Simulation summary

SrAgGe3 (Fmm2) was studied in DFT-PBEsol, where its volume per atom equals 21.4 Å^3/atom.
Within r2SCAN+U, orthorhombic NiMg14SrO16 (Pmmm) is found to have a volume per atom of 9.9 Å^3/atom.
Within r2SCAN+D3(BJ), monoclinic Au10WMo (C2/m) is found to have a volume per atom of 17.2 Å^3/atom.
Within r2SCAN+rVV10, orthorhombic GaGeF7 (C222_1) is found to have a volume per atom of 10.9 Å^3/atom.
When Ni2In (P63/mmc) is measured, the volume is 12.97 Å³/atom (diffraction). Ni2In (Fd-3m) was studied in DFT-HSE06, where its volume per atom equals 13.6 Å^3/atom.
In experiments on FeBO3 (R-3c), the volume is 8.95 Å³/atom (diffraction). Within r2SCAN+U+rVV10, calcite-type FeBO3 is found to have a volume per atom of 8.9 Å^3/atom.
orthorhombic Nb11Ti (Immm) was studied in MACE-MPA-0 (machine-learned potential), where its volume per atom equals 18.2 Å^3/atom.
Within DFT-r2SCAN, Ti8P9 (C2/m) is found to have a volume per atom of 16.4 Å^3/atom.
Within DFT-r2SCAN, tetragonal SnPt6Ti (P4/mmm) is found to have a volume per atom of 15.7 Å^3/atom.
Experimentally, SnTe (Fm-3m) at ambient pressure has a volume of 31.11 Å³/atom (diffraction). Within PET-OMAD-S (machine-learned potential), SnTe (Pm-3m) (at 2 GPa) is found to have a volume per atom of 26.4 Å^3/atom.
Experiment gives Re3As7 (Im-3m) a volume of 16.54 Å³/atom (diffraction). Within r2SCAN+rVV10, cubic Re3As7 (Im-3m) (no spin) is found to have a volume per atom of 16.9 Å^3/atom.
orthorhombic MnLi3N2 (Ibam) was studied in DFT-r2SCAN, where its volume per atom equals 9.2 Å^3/atom.